{"formula": "F4K2O2W", "sg": "C2/m, monoclinic", "xc": "r2SCAN+D3(BJ)-ATM", "static dielectric constant": 9.5}
{"formula": "orthorhombic FeO3Y", "xc": "PBEsol", "highest phonon at Γ with LO-TO splitting [cm⁻¹]": 557}
{"formula": "C20H10CoN12", "sg": "P-1", "xc": "r2SCAN+rVV10", "elastic constant (C45) [GPa]": 2.5, "elastic constant (C46) [GPa]": -4.3, "elastic constant (C56) [GPa]": -3.1}
{"formula": "54.6Al2O3-31.9HfO2-13.4La2O3 glass (mol%)", "xc": "r2SCAN+rVV10", "remark": "a learned potential made the glass; this method failed its lab check; its conductivities tend to be low", "Allen-Feldman thermal conductivity (100 K) [W/(m K)]": 0.387, "Allen-Feldman thermal conductivity (150 K) [W/(m K)]": 0.577, "Allen-Feldman thermal conductivity (200 K) [W/(m K)]": 0.725, "Allen-Feldman thermal conductivity (250 K) [W/(m K)]": 0.835, "Allen-Feldman thermal conductivity (400 K) [W/(m K)]": 1.02, "Allen-Feldman thermal conductivity (500 K) [W/(m K)]": 1.08}
{"formula": "AgHfZn4", "sg": "P4/mmm, tetragonal", "xc": "r2SCAN", "resistivity times mean free path, ρλ (along c) [10⁻¹⁶ Ω m²]": 21.96}
{"formula": "Si2CN4", "sg": "Aea2", "case": "+1.2% uniaxial strain along [100]", "xc": "HSE06+BSE", "binding energy of the lowest direct exciton [eV]": 1.563, "refractive index at 589 nm with excitons": 1.899}
{"formula": "Ca4LaB3O10", "sg": "Cm", "xc": "evGW0@r2SCAN", "calculated band gap [eV]": 6.89}
{"formula": "CrK4N2O10", "sg": "P21/c, monoclinic", "xc": "HSE06", "calculated band gap [eV]": 4.73}
{"formula": "Na4S8Sn3", "sg": "C2/c, monoclinic", "xc": "r2SCAN+rVV10", "density [g/cm³]": 3.26, "energy above competing phases [meV/atom]": 42, "cohesive energy [eV/atom]": 3.54, "experimental value": "density = 3.23 g/cm³ (monoclinic)"}
{"formula": "Mg2In2Sn3", "sg": "Cmmm", "xc": "r2SCAN", "states at Fermi level with spin-orbit coupling [per eV per atom]": 0.42}
{"formula": "Br8KLa2Li", "sg": "P2/m, monoclinic", "xc": "r2SCAN+rVV10", "energy above hull [meV/atom]": 110, "cohesive energy [eV/atom]": 3.96, "density [g/cm³]": 3.82}
{"formula": "MgO6Ti2Zn", "sg": "R3, rhombohedral", "xc": "r2SCAN", "percent change of axes for 1 percent of volume (a)": 0.27, "percent change of axes for 1 percent of volume (c)": 0.46}
{"formula": "monoclinic Ba2BiO6Ta", "xc": "HSE06", "calculated least direct gap [eV]": 3.60, "calculated band gap with spin-orbit coupling [eV]": 2.91, "calculated least direct gap with spin-orbit coupling [eV]": 2.96, "experimental value": "Ba2BiO6Ta (R-3): band gap = 3.2 eV (film, 40 nm, optical absorption)"}
{"formula": "O7PbTi3", "sg": "P21/m, monoclinic", "xc": "r2SCANh, of the electrons alone, at long wavelengths", "birefringence": 0.079, "refractive index": 2.357}
{"formula": "Ag4SnSb", "sg": "P4/mmm", "xc": "OFR2", "volume [Å³/atom]": 19.8}
{"formula": "PtMn3B2", "sg": "Fmm2", "xc": "optB86b-vdW", "calculated band gap [eV]": 0.00}
{"formula": "BrF2K3", "sg": "Immm, orthorhombic", "xc": "r2SCAN+rVV10 shifted to the HSE06 gap", "onset of direct absorption at 1 per μm [eV]": 6.18, "calculated onset above band gap [eV]": 0.16, "onset of direct absorption at 10 per μm [eV]": 7.03, "direct absorption at 589 nm [per μm]": 0.00, "efficiency of an ideal solar cell 0.5 μm thick by direct absorption [%]": 0.0}
{"formula": "Hf4In5Mn2", "sg": "P2/m, monoclinic", "xc": "r2SCAN", "plasma frequency [eV]": 3.27, "rms Fermi velocity [×10⁵ m/s]": 4.29, "resistivity times mean free path [×10⁻¹⁶ Ω m²]": 21.6, "lowest plasma frequency [eV]": 2.21, "highest plasma frequency [eV]": 4.59, "resistivity times mean free path along best axis [×10⁻¹⁶ Ω m²]": 12.0}
{"formula": "Mn2TiAl", "sg": "Fm-3m", "xc": "r2SCAN", "net magnetic moment [μB/atom]": 0.82}
{"formula": "Ca3AuAl3Sn2", "sg": "P-62m", "xc": "r2SCAN", "plasma frequency [eV]": 2.31, "rms Fermi velocity [×10⁵ m/s]": 5.40, "resistivity times mean free path [×10⁻¹⁶ Ω m²]": 50.9, "lowest plasma frequency [eV]": 2.22, "highest plasma frequency [eV]": 2.36, "resistivity times mean free path along best axis [×10⁻¹⁶ Ω m²]": 50.9}
{"formula": "FeSn(BO3)2", "sg": "P-1", "xc": "r2SCAN+U", "mean spins with what they induce (Fe) [μB]": 4}
{"formula": "Ga3GeLa2", "sg": "P-6m2, hexagonal", "xc": "r2SCAN", "states at the Fermi level per eV per atom of its element (La 5d)": 0.73, "states at the Fermi level per eV per atom of its element (La 4f)": 0.072, "states at the Fermi level per eV per atom of its element (Ga 4s)": 0.027, "states at the Fermi level per eV per atom of its element (Ga 4p)": 0.15, "states at the Fermi level per eV per atom of its element (Ge 4s)": 0.053, "states at the Fermi level per eV per atom of its element (Ge 4p)": 0.19}
{"formula": "RbClO3", "sg": "R3m", "xc": "r2SCAN", "mean electron effective mass [m_e]": 1.40}
{"formula": "orthorhombic FeLuO3", "xc": "PBE+D3", "formation energy [eV/atom]": -2.44}